DFT results

B3LYP predicts that β-gallium(II) sulfide (remark: it relaxed far from the starting structure; of the electrons alone, at long wavelengths) has a refr. index of 1.95 and a Δn of 0.647. Measurements on it find a refractive index of 2.715 (at 633 nm). PBE+D3 gives PbF2 (Fm-3m) (remark: of the electrons alone, at long wavelengths) a refr. index of 1.82 and a Δn of 0.000. Experiment gives it a refractive index of 1.755 (fluorite, single crystal, at 700 nm). r2SCAN0 predicts that perovskite BaZrS3 (Pnma) (remark: of the electrons alone, at long wavelengths) has a refr. index of 2.63 and a Δn of 0.0144. r2SCAN, of the electrons alone, at long wavelengths predicts that CuMg2AlSe4 (Pmn21, no. 31) has a refr. index of 2.315 and a Δn of 0.052. r2SCAN+U with independent particles and r2SCAN+U's gap, at 589 nm predicts that rutile manganese(II) fluoride (P42/mnm, no. 136) (r2SCAN+U relaxed structure) has a refr. index of 1.55 and a Δn of 0.0243. Experiment gives it a refractive index of 1.4 (single crystal, at 6000 nm) and a size of the birefringence of 0.029 (at 632 nm). PBEsol gives Pb5(PO4)3Cl (P63/m) (remark: of the electrons alone, at long wavelengths) a refr. index of 2.12 and a Δn of 0.00228. Experiment gives Pb5(PO4)3Cl (P63/m) a refractive index of 2.058 (pyromorphite, at 589 nm) and a size of the birefringence of 0.008 (pyromorphite, single crystal, at 589 nm).